Calculated properties

r2SCAN gives VW4Cr3 (P4/mmm) a mean atomic volume of 13.8 Å³/atom. r2SCAN gives EuReH9 (P63/mmc) a mean atomic volume of 8.7 Å³/atom. r2SCAN gives Cu2PSe4 (I-42m) a mean atomic volume of 22.5 Å³/atom. r2SCAN predicts that tetragonal RuPd3In4 (P4/mmm, #123) has a mean atomic volume of 17.1 Å³/atom. LDA gives hexagonal Al5C3N (P6_3mc, #186) (-1% uniaxial strain parallel to [11-20]) a mean atomic volume of 11.1 Å³/atom. Experimentally, unstrained Al5C3N (P63mc) has a volume of 11.22 Å³/atom (diffraction). r2SCAN predicts that orthorhombic BaLaAl (Cmcm, #63) has a mean atomic volume of 42.0 Å³/atom. r2SCAN gives Sr2AgAl4Ge3 (P-4m2) a mean atomic volume of 21.6 Å³/atom. r2SCAN gives orthorhombic YAgSnSe3 (Cmcm, #63) a mean atomic volume of 24.9 Å³/atom. r2SCAN predicts that orthorhombic CoNiGa3 (Imma, #74) has a mean atomic volume of 13.5 Å³/atom. HSE06 predicts that η-TiNi3 (P6_3/mmc, #194) has a mean atomic volume of 11.3 Å³/atom. In experiments on TiNi3 (P63/mmc), the volume is 11.67 Å³/atom (diffraction). r2SCAN predicts that tetragonal Pt2RhIn (I-4m2, #119) has a mean atomic volume of 15.9 Å³/atom. PBEsol gives cubic ZnN2O6 (Pa-3, #205) (-2.4% uniaxial strain parallel to [110]) a mean atomic volume of 11.6 Å³/atom. r2SCAN+rVV10 gives orthorhombic Sb2S3 (Pmmn, #59) (ISPIN = 1) a mean atomic volume of 26.1 Å³/atom. Experiment gives Sb2S3 (Pnma) a volume of 24.37 Å³/atom (diffraction). r2SCAN predicts that Y3Rh5Si2 (P4/mbm) has a mean atomic volume of 17.4 Å³/atom. r2SCAN+rVV10 predicts that KInGe4Se10 (I-4) has a mean atomic volume of 35.9 Å³/atom. SevenNet-l3i5 (machine-learned potential) predicts that CoFeBi2O8 (Cmmm) has a mean atomic volume of 12.5 Å³/atom. r2SCAN gives InGa6Sb5As2 (R3m) a mean atomic volume of 27.9 Å³/atom. r2SCAN predicts that Sr8Ga3N8 (C2/m) has a mean atomic volume of 19.5 Å³/atom. PBEsol gives tetragonal GaBi (I4/m, #87) (at a pressure of 4 GPa) a mean atomic volume of 23.7 Å³/atom. r2SCAN gives MgInGaO4 (R3m) a mean atomic volume of 11.6 Å³/atom. r2SCAN gives Sc6Si2SeS3 (C2/m) a mean atomic volume of 19.2 Å³/atom. r2SCAN+U gives pyrochlore Hg2Mn2SF6 a mean atomic volume of 15.2 Å³/atom. When Hg2Mn2SF6 (Fd-3m) is measured, the volume is 14.94 Å³/atom (diffraction). r2SCAN gives CaHOF (Pmn21) a mean atomic volume of 12.1 Å³/atom. HSE06 predicts that LuCoGaO4 (Cm) (at 3 GPa) has a mean atomic volume of 11.8 Å³/atom. PBEsol predicts that monoclinic Ti2InTe4 (P2/m, #10) has a mean atomic volume of 29.1 Å³/atom. r2SCAN predicts that monoclinic Sr2BiOsO6 (C2/m, #12) has a mean atomic volume of 14.5 Å³/atom. r2SCAN+rVV10 gives monoclinic KSb (P2_1/c, #14) a mean atomic volume of 37.5 Å³/atom. When it is measured, the volume is 37.95 Å³/atom (diffraction). r2SCAN gives trigonal Ta2CS (P-3m1, #164) a mean atomic volume of 15.5 Å³/atom. r2SCAN predicts that orthorhombic Li2Nb3O3 (Amm2, #38) has a mean atomic volume of 11.8 Å³/atom. r2SCAN gives orthorhombic Ag2HgGeTe4 (Pmn2_1, #31) a mean atomic volume of 32.2 Å³/atom. LDA gives Pt2AgGa2 (P-3m1) a mean atomic volume of 16.5 Å³/atom. r2SCAN gives monoclinic Sc2NbO5 (P2_1/c, #14) a mean atomic volume of 11.7 Å³/atom.